Task: estimate the DFT (r2SCAN) result for Hf2TiVO8 (Pmm2, No. 25) (uniaxial [010] strain of +1.6%).
Answer: lattice parameter a 3.825 Å, length of lattice vector b 3.967 Å, unit-cell edge length c 9.948 Å, mass density 6.422 g cm⁻³, avg. NN distance r_NN 1.960 Å and min. V–1NN distance 1.869 Å

Q: What does r²SCAN+D3(BJ) give for C18H12Br4 (P-1) (at 2 GPa)?
A: The lattice parameter a is 6.613 Å, the length of lattice vector b is 7.130 Å, the unit-cell edge length c is 8.732 Å, the mass density is 2.406 g cm⁻³, the avg. NN distance r_NN is 1.232 Å and the min. C–1NN distance is 1.078 Å.

Task: estimate the DFT (r2SCAN) result for In7P2As3Sb2 (R3m) (+1.5% uniaxial strain along [0001]).
Answer: lattice parameter a 4.353 Å, unit-cell edge length c 76.23 Å, mass density 5.312 g cm⁻³, avg. NN distance r_NN 2.649 Å, min. Sb–1NN distance 2.761 Å and maximum distance from Sb to its first-shell neighbors 2.857 Å

Q: What does DFT (r2SCAN) give for Hg replacing Zn (HgZn) (site 2 of 3) in Cd3Zn3S2Se4 (Cm, No. 8) (site fraction 1/9)?
A: The lattice parameter a is 15.32 Å, the length of lattice vector b is 4.121 Å, the unit-cell edge length c is 9.824 Å, the ⟨d_NN⟩ (dopant site, 4-fold coordination) is 2.646 Å and the relative change in volume per atom is 1.438 %.

Task: estimate the DFT (r2SCAN) result for Ga replacing Zn (GaZn) in Y3Zn (P4/mmm, No. 123) (site fraction 1/8).
Answer: lattice parameter a 3.574 Å, unit-cell edge length c 8.858 Å, ⟨d_NN⟩ (dopant site, 8-fold coordination) 3.079 Å and relative change in volume per atom 0.115 %

Task: estimate the DFT (r2SCAN) result for NbVAl (Imma, No. 74).
Answer: lattice parameter a 4.909 Å, length of lattice vector b 5.156 Å, unit-cell edge length c 7.378 Å, mass density 6.077 g cm⁻³ and avg. NN distance r_NN 2.649 Å

Task: estimate the DFT (r2SCAN) result for Rh4CuAl3 (Pmmm) (at 1.5 GPa).
Answer: lattice parameter a 2.964 Å, length of lattice vector b 4.185 Å, unit-cell edge length c 8.370 Å, mass density 8.895 g cm⁻³, avg. NN distance r_NN 2.537 Å and min. Rh–1NN distance 2.525 Å

Task: estimate the hybrid DFT (HSE06) result for Mg2HgZnTe4 (Pm, No. 6).
Answer: lattice parameter a 7.842 Å, length of lattice vector b 4.529 Å, unit-cell edge length c 7.854 Å, mass density 5.212 g cm⁻³, avg. NN distance r_NN 2.736 Å and conventional unit cell angle β 109.5 deg

Task: estimate the DFT (r2SCAN) result for V substituting for W in K3HWOS4 (Pmn21) (1 in 4).
Answer: lattice parameter a 9.608 Å, length of lattice vector b 6.408 Å, unit-cell edge length c 8.100 Å, average distance from the impurity site to its closest neighbour 1.636 Å and relative change in volume per atom -0.605 %

Task: estimate the r²SCAN+rVV10 result for NiPSe3 (C2/m, No. 12) (remark: not the ground state).
Answer: lattice parameter a 6.142 Å, length of lattice vector b 10.64 Å, unit-cell edge length c 6.910 Å, mass density 5.027 g cm⁻³, avg. NN distance r_NN 2.272 Å and conventional unit cell angle β 107.1 deg
As measured, it has a = 6.13, b = 10.617, c = 6.868 Å (295 K, powder X-ray diffraction, on the paper's own axes).

Q: What does DFT (r2SCAN) give for Au replacing Ir (Au_Ir) in V2Ru3Ir3 (P-6m2, No. 187) (site fraction 1/9)?
A: The lattice parameter a is 5.415 Å, the unit-cell edge length c is 4.310 Å, the ⟨d_NN⟩ (dopant site, 12-fold coordination) is 2.727 Å and the relative change in volume per atom is 0.784 %.

Task: estimate the DFT (r2SCAN) result for Ni5Ge2 (Cccm).
Answer: lattice parameter a 5.731 Å, length of lattice vector b 11.18 Å and unit-cell edge length c 5.054 Å

Q: What does BEEF-vdW give for clinopyroxene CaMgSi2O6?
A: The lattice parameter a is 9.900 Å, the length of lattice vector b is 9.045 Å, the unit-cell edge length c is 5.327 Å and the lattice parameter β is 106.18 deg.
In experiments on it, a = 9.752, b = 8.926, c = 5.248 Å (powder XRD, on the paper's own axes).

Task: estimate the DFT (r2SCAN) result for Hf4Pt7Ge6 (Im-3m) (at 2.5 GPa).
Answer: lattice parameter a 8.241 Å, mass density 14.92 g cm⁻³, avg. NN distance r_NN 2.650 Å and mean bond length between the Hf site and its 12 nearest neighbours 2.934 Å

Q: What does DFT (PBEsol) give for anti-CdCl2-type Cs2O (R-3m, No. 166) (biaxial ε_∥ = +3%, (0001) plane)?
A: The lattice parameter a is 4.249 Å, the mass density is 4.458 g cm⁻³, the avg. NN distance r_NN is 2.854 Å, the min. O–1NN distance is 2.854 Å and the maximum distance from O to its first-shell neighbors is 2.854 Å.
Measurements on unstrained Cs2O (R-3m) find a density of 4.65 g/cm³. Measurements on unstrained Cs2O (anti-CdCl2 type, R-3m) find a = 4.256, c = 18.99 Å (single crystal, single-crystal X-ray diffraction).

Task: estimate the hybrid DFT (HSE06) result for BaPbC4N4S4 (C2).
Answer: lattice parameter a 10.51 Å, length of lattice vector b 6.602 Å, unit-cell edge length c 8.535 Å, mass density 3.234 g cm⁻³, avg. NN distance r_NN 1.528 Å and conventional unit cell angle β 89.61 deg